Conduction-band electrons in Mg2SnO4 in P4122 was studied in HSE06+SOC, where its Seebeck coefficient at 900 K (doping 1e+18 per cm³) equals -500 μV/K, its Seebeck coefficient at 900 K (doping 1e+19 per cm³) equals -305 μV/K and its Seebeck coefficient at 900 K (doping 1e+20 per cm³) equals -130 μV/K.

Within r²SCAN, La2PdSn in Amm2 is found to have a shear modulus of 21.6 GPa, a Young's modulus of 57.9 GPa, a Poisson ratio of 0.34, a density of 7.11 g/cm³, a hydrostatic bulk modulus of 59.3 GPa and a universal anisotropy index of 0.50.

Y3Ni4B4C3 in I4/mmm was studied in r²SCAN, where its field gradient Vzz (Ni) equals 2.99 ×10²¹ V/m², its field gradient's asymmetry (Ni) equals 0.13, its quadrupole coupling size (Ni) equals 11.7 MHz and its highest NQR line (Ni) equals 5.87 MHz.

CdAlSbSe in Pca21 was studied in r2SCAN+rVV10, where its bulk modulus equals 52 GPa.

Within r²SCAN, CrB2O6 in Pnma is found to have a formation energy of -2.12 eV/atom.

LuPd4In in F-43m (at the lattice parameters of LuCu4In) was studied in r²SCAN, where its lowest optical phonon at the zone centre (negative if imaginary) equals -79.13 cm⁻¹.

A (100) slab of LaIr2B2C in I4/mmm (3.8 Å thick film) was studied in GGA-PBEsol (remark: doubtful), where its density of states within about 0.2 eV of the Fermi level equals 0.655 states/eV per atom.

Within r²SCAN, YRh2P2 in P4/nmm is found to have a mean interband ε2 from 800 to 2500 nm of 23.

Within LDA, NbCoSi in F-43m is found to have a bulk modulus of 220 GPa.

Within HSE, Ti2CCl2 in R-3m is found to have a theoretical band gap of 0.00 eV.

Within r²SCAN, La3Mg4Al2 in C2/m is found to have a permittivity at 633 nm (ε1) of -5.6 and a permittivity at 633 nm (ε2) of 23.

Within HSE, Ag on In's site in amorphous In2O3 (mean over sites) (remark: this method missed its lab check; a learned potential made the glass; often inside a band) is found to have a vertical level above valence band (charge +1 to 0) of 2.07 eV, a vertical level below conduction band (charge +1 to 0) of 0.05 eV, a vertical level above valence band (charge 0 to +1) of -0.04 eV, a vertical level below conduction band (charge 0 to +1) of 2.22 eV, a vertical level above valence band (charge 0 to -1) of 2.57 eV and a vertical level below conduction band (charge 0 to -1) of -0.46 eV.

Within r2SCAN+rVV10, Ca6As2N in P21/c is found to have a nearest neighbours (Ca–N) of 2.38 Å and a nearest neighbours (Ca–As) of 2.93 Å.

SiO2(100) (P41212) on top of AlP(110) (F-43m) was studied in r2SCAN+rVV10 with HSE06 band edges, where its valence offset (film less substrate) equals -3.13 eV and its conduction offset (film less substrate) equals 2.16 eV.

Within r²SCAN, Mg2Pt5AsP in P4mm is found to have a formation energy of -0.62 eV/atom.

Cu6Sn5 in C2/m was studied in GGA-PBEsol, where its bulk modulus equals 97 GPa. As measured, Cu6Sn5 (C2/c) has a bulk modulus of 84.4 GPa (ultrasonic pulse-echo).